Simulation summary

compound	symmetry	case	method	remark	atomic volume [Å^3/atom]	experiment
NbRuLi2O6	P2/c	-	DFT-r2SCAN	-	10.7	-
CsZr12Si12Te7Se5I	Amm2	-	DFT-r2SCAN	-	23.2	-
Ga3In5Se7S	P3m1	-	r²SCAN+D3(BJ)	-	27.2	-
MnMgTeO6	P312	external pressure of 4 GPa	DFT-PBEsol	not the ground state	10.4	-
ULi4O5	I4/m	-	r²SCAN+U	-	9.9	-
Ga4CdP4Se	R3m	-	CHGNet 0.3.0+D3(BJ) (machine-learned potential)	-	21.4	-
K2Cu2Te5	Cmcm	-	r²SCAN+rVV10	-	29.0	-
Ni7Pt5	C222	-	MEAM (force field)	-	12.8	-
HgCd2MgS4	I-42m	+0.8% axial strain in the [100] direction	DFT-HSE06	-	24.9	-
Al2SeSTe	Cc	-	vdW-DF3-opt1	-	26.4	-
cubic rubidium borohydride	F-43m	-	r²SCAN+D4	-	13.7	-
Bi2Au2Ag	P4/mbm	-	DFT-r2SCAN	-	23.3	-
DyCa4O5	P6_3/mmc	-	DFT-r2SCAN	-	13.8	-
Cu3Si2	R-3m	-	r²SCAN+SOC	-	12.2	-
RuAl2	Fddd	-1% biaxial strain in the (001) plane	DFT-HSE06	-	13.4	-
Au4SrBaO4	I-4m2	-	SCAN+rVV10	-	18.0	-
cesium hexafluorobromate	R-3m	+3% axial strain in the [0001] direction	DFT-PBEsol	-	19.5	unstrained CsBrF6 (R-3): volume = 17.48 Å³/atom (diffraction)
Os8Al	I4/mmm	-	DFT-PBEsol	-	14.1	-
Mo3Zr	P4/mmm	-	DFT-r2SCAN	-	17.0	-
AuAgRh2Hf8	I4/mmm	-1% isotropic strain within the (110) plane	PET-MAD-S 1.6 (machine-learned potential)	-	19.4	-
CdZn3As4P4	P1	-	DFT-r2SCAN	-	20.9	-
Se2S	C2	-	r²SCAN+rVV10	-	26.1	-
MnAuF9	P-3	-	r²SCAN+rVV10	-	12.3	-
SnCd3S4	I-42m	-	DFT (LDA)	-	26.1	-
Heusler Pd2LiSi	-	-	DFT-r2SCAN	-	12.9	-
MoIr	P4/mmm	-	DFT-PBEsol	-	14.5	MoIr (Pmma): volume = 14.64 Å³/atom (diffraction)
GaZnRuIr	F-43m	-	SCAN+rVV10	-	13.2	-
Ga2O3	C2/m	-	DFT-HSE06	-	10.4	-
GaAgV	P4/nmm	-	DFT-r2SCAN	-	15.3	-
Pt4Mo	I4/m	+1.2% isotropic strain within the (001) plane	DFT-r2SCAN	-	15.4	-
Zn3MgS2Se2	R3m	-1% axial strain in the [0001] direction	MACE-MPA-0 (machine-learned potential)	-	22.7	-
CuMg4	I4/m	-	DFT-r2SCAN	-	19.4	-